Simulation summary

Crystal  Space group  System  measured  Method  Remark  top zone-centre optical mode [cm^-1]
cubic Mg₄La₄CdAg₃In₄  P4̄3m, cubic  -  -  PET-OMat-S (machine-learned potential)  without LO-TO splitting  182
tetragonal Ti₂NiAu  P4mm, tetragonal  -  -  MACE-MPA-0 (machine-learned potential)  without LO-TO splitting  286
triclinic LuWO₄Cl  P1̄, triclinic  -  -  DFT-r2SCAN  without LO-TO splitting  1000
orthorhombic Sr₂InAlO₅  Cmc2₁, orthorhombic  -  -  DFT-r2SCAN  without LO-TO splitting  804
tetragonal Cs₄TlCl₅  I4, tetragonal  -1.2% [100] uniaxial strain  -  DFT-r2SCAN  without LO-TO splitting  127
Sr2Re6S11  R-3c  -  -  DFT-r2SCAN  without LO-TO splitting  445
monoclinic Ba₂YBiO₆  C2/m, monoclinic  -  -  DFT-r2SCAN  without LO-TO splitting  691
Lu2Ru2O7  Fd-3m  -  -  DFT-r2SCAN  without LO-TO splitting  720
cubic Ru₇Ni  Fm3̄m, cubic  -  -  DFT-r2SCAN  without LO-TO splitting  206
triclinic CoS₆F₂  P1̄, triclinic  -  -  r2SCAN+rVV10  has imaginary modes; without LO-TO splitting  491
BaNi3Ga2  P6/mmm  -  -  DFT-PBEsol  without LO-TO splitting  262
rhombohedral In₅Ga₂P₃As₄  R3m, rhombohedral  -  -  PET-MAD-S 1.6 (machine-learned potential)  without LO-TO splitting  336
trigonal IrAg₂CuAl₄  P3m1, trigonal  -  -  DFT-r2SCAN  without LO-TO splitting  380
orthorhombic carbon dioxide  Pbcn, orthorhombic  at 4.5 GPa  CO2 (alpha-CO2 (cubic), Pa-3): highest zone-centre phonon = 2344 cm⁻¹ (film, 65 K, infrared transmission spectroscopy)  r2SCAN+D3(BJ)  without LO-TO splitting  2425
orthorhombic Sc₂MnRh₃  Cmmm, orthorhombic  -  -  DFT-PBEsol  without LO-TO splitting  268
monoclinic Al₆AsPS₄  C2/m, monoclinic  using the Sc₆AsPS₄ cell parameters  -  DFT-PBEsol  without LO-TO splitting  337